Q: What does r2SCAN meta-GGA give for a (11-20)-oriented surface of trigonal Ba2Mg12Sn7 (space group P-3) (outermost layer Sn, subsurface Mg, from the bulk band edges)?
A: The surface electron affinity is 2.8 eV.

Task: estimate the r2SCAN meta-GGA result for monoclinic Eu3(BO3)2 (space group C2/c).
Answer: mean Bader charge (Eu) 1.59 e, mean Bader charge (B) 2.40 e and mean Bader charge (O) -1.60 e

Q: What does r2SCAN+rVV10 give for orthorhombic Fr2KH3 (space group Immm)?
A: The distance to the next valence band is 0.23 eV.

Task: estimate the r2SCAN+rVV10 result for orthorhombic BaPd2Bi (space group Pmmn).
Answer: colour CIELAB (L*) 72, colour CIELAB (a*) -5, colour CIELAB (b*) 10 and colour CIELAB (C*) 11

Q: What does r2SCAN meta-GGA give for rhombohedral Mg4ZnGa2 (space group R-3m)?
A: The formation energy is -0.1 eV/atom.

Q: What does r2SCAN+U give for orthorhombic MnP3O9 (space group Pccn)?
A: The electron density of states mass is 7.5 m_e, the effective density of conduction states at 300 K is 5.1e+20 per cm³, the distance to the next conduction band of its spin is 0.48 eV, the hole mass is 3.8 m_e, the hole density of states mass is 5.8 m_e and the effective density of valence states at 300 K is 3.5e+20 per cm³.

Task: estimate the r2SCAN meta-GGA result for hexagonal Cu3Ge (space group P63/mmc).
Answer: elastic constant (C11) 209 GPa, elastic constant (C12) 111 GPa, elastic constant (C13) 111 GPa, elastic constant (C33) 219 GPa and elastic constant (C44) 47.8 GPa

Q: What does HISS give for a (10-10)-oriented surface of hexagonal Sc3Pd2In3 (space group P-62m) (6.4 Å film)?
A: The density of states within about 0.2 eV of the Fermi level is 0.576 states/eV per atom.

Task: estimate the r2SCAN meta-GGA result for monoclinic Sc4NCl5 (space group C2/m).
Answer: field gradient Vzz (N) -1.42 ×10²¹ V/m², field gradient's asymmetry (N) 0.15, quadrupole coupling size (N) 0.701 MHz and highest NQR line (N) 0.552 MHz

Task: estimate the r2SCAN+rVV10 result for anorpiment (As2S3) (at 300 K).
Answer: frequency below which heat is carried (50%) 33 cm-1 and frequency below which heat is carried (90%) 142 cm-1

Q: What does HSE06 with r2SCAN's spin-orbit shift give for SnS2/MgPSe3 bilayer?
A: The calculated lower sheet's gap is 3.04 eV and the calculated upper sheet's gap is 2.46 eV.

Task: estimate the HSE06 hybrid DFT result for orthorhombic ZnSnAs2 (space group Pmm2) (remark: doubtful: it includes the strain energy of another functional's geometry).
Answer: energy relative to the I-42d order 0.483 meV/atom

Q: What does r2SCAN meta-GGA give for hexagonal LaCuSi (space group P63/mmc)?
A: The volume is 21 Å³/atom.
Experimentally, it has a volume of 21.41 Å³/atom (diffraction).

Q: What does mBEEF give for a Bi_Fe center (4-fold site) in tetragonal Fe3O4 (space group I41/amd) (1 in 12)?
A: The density of states within about 0.4 eV of the Fermi level is 0.481 states/eV per atom, the spin polarisation near the Fermi level is -99.55 %, the net spin moment of the cell is 51 μB and the largest spin moment on one atom is 4.059 μB.

Task: estimate the HSE06 + spin-orbit coupling result for hole transport in tetragonal ordered Sr0.8Ca0.2S (space group I4/mmm).
Answer: Seebeck coefficient at 300 K (doping 1e+18 per cm³) 533 μV/K, Seebeck coefficient at 300 K (doping 1e+19 per cm³) 337 μV/K, Seebeck coefficient at 300 K (doping 1e+20 per cm³) 160 μV/K and Seebeck coefficient at 300 K (doping 1e+21 per cm³) 55 μV/K

Q: What does r2SCAN meta-GGA give for tetragonal CoMnO4 (space group I41md)?
A: The magnetic moment is 0.2 μB/atom.

Q: What does r2SCAN+rVV10 give for monoclinic GeBi2Se4 (space group Cm)?
A: The lattice constant a is 7.055 Å, the lattice constant b is 4.072 Å, the lattice constant c is 13.53 Å, the density is 7.000 g/cm³, the mean distance to the nearest neighbour is 2.818 Å and the mean distance from Bi to its 6 nearest neighbours is 2.957 Å.

Q: What does r2SCAN+rVV10 give for KZnSbSe3 (space group P21/m)?
A: The field gradient Vzz (K) is -0.51 ×10²¹ V/m², the field gradient's asymmetry (K) is 0.08, the quadrupole coupling size (K) is 0.748 MHz, the highest NQR line (K) is 0.374 MHz, the field gradient Vzz (Zn) is 0.88 ×10²¹ V/m² and the field gradient's asymmetry (Zn) is 0.67.

Q: What does r2SCAN meta-GGA give for Y2Pt3ZnGe4 (space group P-4m2)?
A: The states at the Fermi level is 0.27 per eV per atom.

Q: What does r2SCAN meta-GGA give for cubic WMnMoAl (space group F-43m) (on the lattice of WMnFeAl)?
A: The lowest optical phonon at the zone centre (negative if imaginary) is 239.6 cm⁻¹.

Task: estimate the r2SCAN meta-GGA result for orthorhombic ScPd5Au2 (space group Pbam).
Answer: mean Bader basin volume (Sc) 9.7 Å³, mean Bader basin volume (Pd) 16.2 Å³ and mean Bader basin volume (Au) 18.4 Å³

Q: What does r2SCAN meta-GGA give for PtIn (space group P63/mmc)?
A: The states at the Fermi level is 0.30 per eV per atom.

Q: What does r2SCAN meta-GGA give for a Va_As (q = 0) center (site 2 of 4) in monoclinic In6NPAs4 (space group Pm) (24-atom cell)?
A: The mean outward shift of the defect site's first shell of neighbours is -0.162 Å and the largest shift of a host atom is 0.681 Å.

Task: estimate the r2SCAN with HSE06 band edges result for Sb vacancy in Ti2Ni2GaSb (space group I-42d) (in the growth that favours it most) (remark: further charges may be stable).
Answer: formation energy with Fermi level in mid gap 3.58 eV

Task: estimate the r2SCAN meta-GGA result for cubic Ba4Cu3ScO9 (space group Pm-3n).
Answer: unscreened plasma energy of free electrons 2.73 eV, sunlight absorbed by an opaque piece 77 %, daylight through a 10 nm film 88 % and mean interband ε2 from 800 to 2500 nm 1.2

Task: estimate the r2SCAN meta-GGA result for the Ag3Ru/a-Al2O3 interface (remark: a learned potential made the glass).
Answer: work function of the parted electrode 4.21 eV and unrelaxed work of separation 0.551 J/m²

Task: estimate the DFT (PBEsol) result for monoclinic FeCoPd4Si10 (space group C2/m).
Answer: formation energy -0.2 eV/atom

Task: estimate the r2SCAN with HSE06 band edges result for BeY on amorphous Al2O3 (remark: a learned potential made the glass; doubtful).
Answer: hole barrier 4.94 eV

Q: What does r2SCAN meta-GGA give for NiAlON (space group P4/nmm)?
A: The interband ε2 (3 eV) is 5.4 and the interband ε2 (5 eV) is 0.98.

Task: estimate the r2SCAN+rVV10 with HSE06 band edges result for F on Te's site in Zn4Te3Se (space group P-43m) (in the growth that favours it most).
Answer: formation energy with Fermi level in mid gap 1.63 eV

Q: What does r2SCAN+rVV10 shifted to the HSE06 gap give for triclinic RbKSiOSeS (space group P-1)?
A: The onset of direct absorption at 1 per μm is 4.39 eV, the calculated onset above band gap is 0.31 eV, the onset of direct absorption at 10 per μm is 4.97 eV, the direct absorption at 589 nm is 0.00 per μm and the efficiency of an ideal solar cell 0.5 μm thick by direct absorption is 0.0 %.

Q: What does DFT (PBEsol) give for monoclinic Cu2GaBTe2Se2 (space group C2)?
A: The volume is 21 Å³/atom.